Calculated properties

Calculations on V2CoPt6 (Fmmm) with r2SCAN meta-GGA yield a heat of formation of -0.47 eV per atom.
Calculations on Pm-3m RbCaF3(100) on Pnna GeAsSe(001) with r2SCAN+rVV10 with HSE06 band edges yield a valence-band edge of RbCaF3 above that of GeAsSe of -2.51 eV and a conduction-band edge of RbCaF3 above that of GeAsSe of 3.93 eV.
Calculations on Zn4S3O (P-43m) with r2SCAN meta-GGA yield a ρ_calc of 4.470 g/cm3, a mean NN distance of 2.145 angstrom, a lattice parameter a of 5.178 angstrom, a S–neighbour distance averaged over the 4 closest atoms of 2.317 angstrom and an O–neighbour distance averaged over the 4 closest atoms of 2.041 angstrom.
Calculations on C14H14ClNO6 (P-1) with r2SCAN+rVV10 yield an electron effective mass me* (9° off the b-axis) of 7.0 m_e and an effective mass of conduction electrons along a direction inclined 21° to the reciprocal lattice vector a* of 19 m_e.
With r2SCAN meta-GGA, we obtain for CaZn2Al (Cmcm) a Zn quadrupolar coupling constant CQ (absolute value) of 6.23 MHz, a highest nuclear quadrupole resonance frequency of zinc of 1.86 MHz, a Vzz(Al) of 1.10 ×10²¹ V/m², a (Vxx − Vyy)/Vzz at the Al site of 0.48, an Al quadrupolar coupling constant CQ (absolute value) of 3.90 MHz and a highest nuclear quadrupole resonance frequency of aluminum of 1.12 MHz.
With r2SCAN+rVV10, we obtain for NaTlNpTe3 (P21/m) an E_hull of 59 meV atom⁻¹, an atomization energy per atom of 3.58 eV per atom and a ρ_calc of 6.97 g/cm3.
With r2SCAN meta-GGA, we obtain for strontium orthogermanate (Pnma) an E_hull of 23 meV atom⁻¹, an atomization energy per atom of 5.41 eV per atom and a ρ_calc of 4.96 g/cm3.
With r2SCAN meta-GGA, we obtain for SrRh2O4 (P2/c) a ρ_calc of 6.36 g/cm3, a formation energy ΔEcp relative to the most competing phases of 16 meV atom⁻¹ and an atomization energy per atom of 5.02 eV per atom.
Calculations on TiNiAl2 (P4/mmm) with r2SCAN meta-GGA yield a mean Bader basin volume V_Bader of Ti of 12.9 Å3, a mean Bader basin volume V_Bader of Ni of 19.1 Å3 and a mean Bader basin volume V_Bader of Al of 11.7 Å3.
With r2SCAN+rVV10, we obtain for orthorhombic YScO3(001) on cubic Fe(110) (remark: an idealized interface; this method failed its lab check) an ion-relaxed inverse interfacial capacitance Ci⁻¹ of -0.3 m²/F and an additional equivalent oxide thickness (EOT) including ionic relaxation of -0.1 angstrom.
With r2SCAN+U, we obtain for CsCuPdF5 (Imma) a Cu quadrupolar coupling constant CQ (absolute value) of 163 MHz and a highest nuclear quadrupole resonance frequency of copper of 81.6 MHz.
With r2SCAN+D3(BJ), we obtain for Zr3S4Te2 (P3m1) (at 6 GPa) a volume per atom of 22.3 Å^3/atom.
Calculations on C20H14N2O8 (P-1) (at p = 2 GPa) with rVV10 yield a volume per atom of 8.7 Å^3/atom. As measured, C20H14N2O8 (P-1) at ambient pressure has a volume of 9.84 Å³/atom (296 K, diffraction).
With r2SCAN shifted to the HSE06 gap, we obtain for Cd2ZrF8 (I-42m) a RI (long-wavelength limit) of 1.56, an electronic contribution to the dielectric constant of 2.44, a refractive index at 589 nm of 1.57, a birefringence in the long-wavelength limit of 0.001, a birefringence at 589 nm of 0.001 and an Abbe no. of 74.
Calculations on NbWMoSe6 (Cm) with rVV10 yield a heat of formation of -0.61 eV per atom.
With HSE06 hybrid DFT, we obtain for Tl2AgU2Se6 (C2/m) a computed band gap of 0.00 eV.
With r2SCAN meta-GGA, we obtain for CaMg6Zn6 (P6/mmm) a reflectance (λ = 450 nm) of 80 %, a reflectance (λ = 550 nm) of 79 %, a reflectance (λ = 633 nm) of 78 % and a reflectance (λ = 650 nm) of 78 %.
With r2SCAN+U, we obtain for Am2ZrTiO6 (I4/m) a titanium 3d occupation number per atom of 2.0, a normalized first moment of the occupied Ti 3d projected density of states about EF of -5.68 eV, an oxygen 2p occupation number per atom of 4.9 and a normalized first moment of the occupied O 2p projected density of states about EF of -5.48 eV.
With r2SCAN+rVV10, we obtain for amorphous N52Si48 at 2.982 g/cm³ (remark: a learned potential made the glass) a calculated pressure of -1.6 GPa.
With r2SCAN meta-GGA, we obtain for Pr2HfS5 (Pnma) a valence-band separation Ev1 − Ev2 of 0.25 eV.
With HSE06 hybrid DFT, we obtain for LiIrF6 (R-3m) a maximum atom-resolved spin moment of 1.377 μB.
Calculations on VWRhPt (Pmmm) (+4.5% shear deformation between [100] and [001]) with HSEsol yield a computed band gap of 0.00 eV.
Calculations on MgCd2S2Te (P3m1) (at p = 3 GPa) with HISS yield a lowest optical-branch frequency at the BZ center (negative for an imaginary mode) of 31.92 cm-1.
With HSE06 + spin-orbit coupling, we obtain for electrons as charge carriers in CsHS2O7 (P-1) a thermoelectric power at 600 K and a carrier density of 1e+18 cm⁻³ of -508 μV/K, a thermoelectric power at 600 K and a carrier density of 1e+19 cm⁻³ of -312 μV/K and a thermoelectric power at 600 K and a carrier density of 1e+20 cm⁻³ of -134 μV/K.
With r2SCAN+rVV10 with HSE06 band edges, we obtain for a F-on-Te substitution in AgAlTeSe (I212121) (under the most favorable growth conditions for the defect) an E_form (EF at midgap) of 2.21 eV.
With r2SCAN meta-GGA, we obtain for Y4Fe3B6 (C2/m) an yttrium 4d occupation number per atom of 2.2, a normalized first moment of the occupied Y 4d projected density of states about EF of -2.27 eV, an iron 3d occupation number per atom of 6.7, a normalized first moment of the occupied Fe 3d projected density of states about EF of -2.36 eV, a boron 2p occupation number per atom of 2.5 and a normalized first moment of the occupied B 2p projected density of states about EF of -4.51 eV.
Calculations on a vacant Ga site adjacent to a vacant O site in beta-gallium oxide (C2/m) with HSE06 hybrid DFT (remark: v_Ga–v_O can rearrange into a lower defect; v_Ga can rearrange into a lower defect) yield an Eb for Va_Ga⁻³ + Va_O⁺² → (Va_Ga–Va_O)⁻¹ (energy cost of separating the pair) of 3.54 eV.
With r2SCAN+rVV10, we obtain for LaGaTe2 (P21/m) a heat of formation of -1.26 eV per atom.
Calculations on TaMo3 (P4/nmm) with r2SCAN meta-GGA yield a hyperbolic window width of 0.00 eV and a ⟨ε2^inter⟩ (800–2500 nm) of 43.
With r2SCAN+U+rVV10 shifted to the HSE06 gap, we obtain for CsMnGe2Br8 (P-1) a refractive index at 589 nm nearly parallel to a* of 1.81, an index of refraction at 589 nm along a principal axis tilted 44° from b of 1.93 and a principal index of refraction at λ = 589 nm with vibration direction 45° from c of 2.05.
With HSE06 hybrid DFT, we obtain for Si on La's site next to a vacancy of La in hexagonal La2O3 (P-3m1) (remark: the host may rearrange around Si_La–v_La(-4); Si_La–v_La(-4) may not be converged; Si_La–v_La can rearrange into a lower defect) an Eb for EF at the CBM (energy cost of separating the pair) of 0.27 eV.
Calculations on TlSrTeI (R3m) with r2SCAN+rVV10 yield a Vzz(Tl) of -2.73 ×10²¹ V/m², a (Vxx − Vyy)/Vzz at the Tl site of 0.00, a Vzz(Sr) of 0.51 ×10²¹ V/m², a (Vxx − Vyy)/Vzz at the Sr site of 0.00, a Sr quadrupolar coupling constant CQ (absolute value) of 3.76 MHz and a highest nuclear quadrupole resonance frequency of strontium of 0.627 MHz.